Computed values

According to r2SCAN+rVV10, orthorhombic Bi$_{2}$RhCa (Cmcm) has a volume of 25 Å³/atom.
According to r²SCAN, rhombohedral Hf$_{3}$O (R$\bar{3}$c) has a volume of 17 Å³/atom.
According to r²SCAN, orthorhombic Zr$_{3}$B$_{4}$ (Immm) has a volume of 12 Å³/atom.
At the r²SCAN level, Sr2MnRh2 (Immm) shows a volume of 23 Å³/atom.
According to r²SCAN, orthorhombic SnPdPtMg (Pmmm) has a volume of 17 Å³/atom.
At the r²SCAN level, monoclinic AlAg$_{2}$La$_{8}$ (C2/m) shows a volume of 32 Å³/atom.
According to PET-OMAD-S (machine-learned potential), tetragonal GeZrO$_{3}$ (P4mm) has a volume of 14 Å³/atom.
At the GGA-PBEsol level, monoclinic NbMo$_{2}$VO$_{8}$ (P2/m) shows a volume of 11 Å³/atom.
According to GGA-PBEsol, monoclinic AlGa$_{2}$ScN$_{4}$ (Pm) has a volume of 12 Å³/atom.
At the r2SCAN+rVV10 level, C16H15N3O2S (P-1) shows a volume of 10 Å³/atom.
At the PET-OMAD-S (machine-learned potential) level, GaSe2 (P1) shows a volume of 24 Å³/atom.
At the r²SCAN level, monoclinic MoWLa$_{2}$Sb$_{2}$O$_{12}$ (P2$_{1}$) shows a volume of 15 Å³/atom.
At the r2SCAN+rVV10 level, Co2Sn13 (P-1) shows a volume of 25 Å³/atom.
According to r²SCAN, Y3ScZn8 (R3m) has a volume of 18 Å³/atom.
At the r2SCAN+rVV10 level, monoclinic SnCd$_{2}$K$_{2}$Te$_{4}$ (C2/m) shows a volume of 34 Å³/atom.
At the r²SCAN level, monoclinic IrLaCaGe$_{2}$ (C2/m) shows a volume of 23 Å³/atom.
At the HSE level, monoclinic AlScLa$_{2}$O$_{6}$ (P2$_{1}$/c) shows a volume of 12 Å³/atom.
According to r2SCAN+rVV10, rhombohedral Np$_{3}$MnK$_{4}$Te$_{8}$ (R$\bar{3}$m) has a volume of 35 Å³/atom.
At the rev-vdW-DF2 level, Nb3TeI7 (P3m1) shows a volume of 32 Å³/atom.
According to r²SCAN, sodalite-type Na$_{4}$Ga$_{3}$Ge$_{3}$O$_{12}$BH$_{4}$ has a volume of 14 Å³/atom.
According to r²SCAN, cubic CoCu$_{3}$Se$_{4}$ (P$\bar{4}$3m) has a volume of 21 Å³/atom.
At the r²SCAN level, monoclinic Al$_{7}$Au$_{4}$Sc$_{3}$ (C2/m) shows a volume of 18 Å³/atom.
At the rigid-ion Morse (force field) level, orthorhombic CoBaO$_{2}$ (Cmme) (biaxially strained by -1.5% in the (010) plane) shows a volume of 15 Å³/atom. As measured, unstrained CoBaO2 (P3121) has a volume of 16.62 Å³/atom (diffraction).
According to r²SCAN, orthorhombic ZnAg$_{2}$La (Cmcm) has a volume of 22 Å³/atom.
At the r²SCAN level, melilite-type Be$_{2}$Er$_{2}$GeO$_{7}$ shows a volume of 11 Å³/atom. Experimentally, it has a volume of 10.86 Å³/atom (diffraction).
At the r²SCAN level, Sr3WN3 (P63/m) shows a volume of 21 Å³/atom.
At the r2SCAN+rVV10 level, tetragonal ZnCuKTe$_{2}$ (I$\bar{4}$m2) shows a volume of 27 Å³/atom.
According to OFR2, tetragonal W$_{2}$B (I4/mcm) (biaxially strained by +0.75% in the (110) plane) has a volume of 12 Å³/atom. Experiment gives unstrained W2B (I4/mcm) a volume of 12.26 Å³/atom (diffraction).
According to vdW-DF3-opt2, tetragonal GaPO$_{4}$ (I$\bar{4}$) has a volume of 14 Å³/atom. When GaPO4 (P3121) is measured, the volume is 12.60 Å³/atom (173 K, diffraction).
At the r²SCAN level, NiPdZn4 (C2/m) shows a volume of 13 Å³/atom.
According to r2SCAN+rVV10, TaMo2Te5I (Pmmn) has a volume of 26 Å³/atom.
According to r2SCAN+rVV10, monoclinic NpTl$_{4}$S$_{4}$ (C2/m) has a volume of 28 Å³/atom.